Formula & Space group & Theory & Remark & Result & expt. \\
\hline
Cs3Pb2I2Cl5 & I4/mmm & HSE06 hybrid DFT & - & theoretical least direct gap 2.97 eV; theoretical band gap with spin-orbit coupling 1.96 eV; theoretical least direct gap with spin-orbit coupling 1.96 eV & - \\
CsSr4YAs4 & P21/m & r2SCAN meta-GGA & - & theoretical least direct gap 1.58 eV & - \\
LiNaSi10O21 & P-1 & HSE06 hybrid DFT & - & theoretical least direct gap 6.28 eV & - \\
Al2ZnSe4 & Pm & HSE06 hybrid DFT & - & theoretical least direct gap 2.15 eV; theoretical band gap with spin-orbit coupling 2.14 eV & Al2ZnSe4 (I-4): band gap = 3.52 eV (13 K, optical energy gap) \\
GeAs4Se7 & P-3m1 & rev-vdW-DF2 & - & theoretical least direct gap 0.25 eV & - \\
ZnNiFeO9P2 & Pnma & r2SCAN+U & - & theoretical least direct gap 0.45 eV & - \\
BaNdCuO5B & P4bm & r2SCAN+U & 4f levels left out & theoretical least direct gap 1.96 eV & - \\
W2TbLiO8 & P2/c & HSE06 hybrid DFT & 4f levels left out & theoretical least direct gap 5.20 eV; theoretical band gap with spin-orbit coupling 5.07 eV; theoretical least direct gap with spin-orbit coupling 5.16 eV & - \\
Li2GeSeS2 & Cmc21 & HSE06 hybrid DFT & - & theoretical least direct gap 3.49 eV; theoretical band gap with spin-orbit coupling 3.19 eV & - \\
NdCsS2 & P63/mmc & r2SCAN+rVV10 & 4f levels left out & theoretical least direct gap 2.86 eV & - \\
orthorhombic LaP5O14 & - & HSE06 hybrid DFT & - & theoretical least direct gap 7.54 eV; theoretical band gap with spin-orbit coupling 7.45 eV & - \\
PtSrF6 & R-3 & HSE06 hybrid DFT & - & theoretical least direct gap 5.00 eV; theoretical band gap with spin-orbit coupling 4.72 eV; theoretical least direct gap with spin-orbit coupling 4.79 eV & - \\
C7H7BrO2 & P21 & r2SCAN+rVV10 & - & theoretical least direct gap 4.82 eV & - \\
PuTl2CsI6 & P1 & HSE06 hybrid DFT & - & theoretical least direct gap 2.51 eV & - \\
NaGaH4 & Cmcm & r2SCANh & - & theoretical least direct gap 6.25 eV; density 2.06 g/cm³; energy above competing phases -18 meV/atom & - \\
NaZr2VF11 & C2/m & r2SCAN+U & - & theoretical least direct gap 2.14 eV & - \\